Task: estimate the PBEsol+DMFT result for GeNi5 (C2/m) ((100) plane strained biaxially by -1%).
Answer: largest lasting moment of a d shell in the paramagnet 0.192 μB, largest instantaneous moment of a d shell 1.018 μB and mass enhancement of the quasiparticles 1.763

Q: What does RPBE give for the (010) surface of epsilon-Ag3Sn (Pmmn)?
A: The work function is 4.07 eV.

Task: estimate the PBEsol result for CuNbPt2 (Pmmm).
Answer: lowest optical phonon at the zone centre (negative if imaginary) 101.4 cm⁻¹

Q: What does rSCAN give for Cu2SiS3 (Imm2) (on the lattice of Cu2GeS3)?
A: The calculated band gap is 0.24 eV.
Experiment gives unstrained Cu2SiS3 (Cc) a band gap of 2.56 eV (powder).

Q: What does r2SCAN+rVV10 give for Ba2Ni (P63mc)?
A: The unscreened plasma energy of free electrons is 2.29 eV, the lowest plasmon is 5.68 eV, the plasmonic quality −ε1/ε2 at 633 nm is 0.05, the sunlight absorbed by an opaque piece is 48 %, the daylight through a 10 nm film is 34 % and the width of hyperbolic range is 0.00 eV.

Q: What does PET-OMat-S (machine-learned potential) give for AlWTiHf2N5 (Imm2) (+2% uniaxial strain along [010])?
A: The energy relative to the unstrained cell is 5.724 meV/atom and the uniaxial stress, positive in tension is 8.514 GPa.

Q: What does r²SCAN give for AlScTh (P4mm)?
A: The energy of formation is -0.28 eV per atom.

Q: What does HSE06 give for SrB2S4 (P21/c)?
A: The calculated band gap is 3.82 eV.

Q: What does r²SCAN give for alpha-Si4Zr5?
A: The mean Bader charge (Zr) is 1.31 e and the mean Bader charge (Si) is -1.63 e.

Q: What does r²SCAN give for Au2SnSb (P4/mmm)?
A: The absorption of a small sphere in water (400 to 700 nm) is 6.5 μm²/μm³ and the absorption of a small sphere in water (700 to 1350 nm) is 1.8 μm²/μm³.

Q: What does r²SCAN give for HfP6Sc5 (C2/m)?
A: The electrons per atom (filled shells, Sc 3d) is 1.8, the electrons per atom (filled shells, Hf 5d) is 2.9, the electrons per atom (filled shells, P 3p) is 4.0 and the band centre from the Fermi level (filled shells, P 3p) is -3.21 eV.

Task: estimate the r²SCAN result for Al4AuCu15 (P4/mmm).
Answer: mean Bader basin volume (Cu) 13.2 Å³, mean Bader basin volume (Au) 18.0 Å³ and mean Bader basin volume (Al) 7.3 Å³

Task: estimate the HSE06 result for Cl6SnTl2 (Fm-3m).
Answer: calculated band gap 3.65 eV

Task: estimate the r2SCAN+rVV10 result for CsLuP2Se7 (C2).
Answer: distance to the next valence band 0.10 eV

Task: estimate the RPBE result for a (001)-oriented BaCu9Si4 surface (I4/mcm).
Answer: adsorption energy of CO by RPBE -0.76 eV

Task: estimate the r2SCAN with the coupling to phonons result for Hg2Pt5Ti (P4/mmm).
Answer: Sommerfeld coefficient γ in r2SCAN 3.95 mJ/(mol K²)